First-principles data

[HSE06] Cu1 Ti1 Zr4 (P4/mmm, No. 123) (remark: doubtful: it includes the strain energy of another functional's geometry): energy of formation = 0.02 eV per atom
[r2SCAN] Au1 Pd2 Sn2 (P3m1, No. 156) (remark: metallic, and in good metals electrons carry most of the heat): electronic thermal conductivity by Wiedemann Franz at 300 K = 25 W/(m K), bulk over shear modulus = 6.58, longitudinal sound speed = 3.53 km/s, transverse sound speed = 1.26 km/s, mean sound speed = 1.43 km/s, Debye temperature = 158 K, minimum lattice thermal conductivity = 0.46 W/(m K)
[r2SCAN] Cu2CoSiS4 (I-42m): rms displacement at 298 K (S, c) = 0.085 Å, rms displacement at 298 K (S, perpendicular to c) = 0.087 Å
[r2SCAN] S2 Sc6 Si1 Te3 (C2/m, No. 12): electrons per atom (filled shells, Sc 3d) = 1.9, band centre from the Fermi level (filled shells, Sc 3d) = -2.83 eV, electrons per atom (filled shells, Si 3p) = 3.4, band centre from the Fermi level (filled shells, Si 3p) = -2.38 eV, electrons per atom (filled shells, Te 5s) = 1.7, band centre from the Fermi level (filled shells, Te 5s) = -12.35 eV
[MACE-MPA-0 (machine-learned potential)] Heusler TiFe2Ga: volume = 12.5 Å³ per atom [experiment: volume 12.54 Å³/atom (diffraction)]
[vdW-DF2] Cd2 Pb2 S3 Te1 (Pm, No. 6), neutral tellurium antisite on the sulfur site (site 2 of 3), 32-atom supercell, elemental reference states (remark: doubtful: it includes the strain energy of another functional's geometry): defect formation energy = 1.53 eV
[r2SCAN] In4 Sn5 (C2/m, No. 12): energy of formation = 0.06 eV per atom
[HSE06] Ga7 P5 Sb2 (R3m, No. 160): calculated smallest direct gap = 0.532 eV, hole mass (harmonic mean over directions) = 0.191 m_e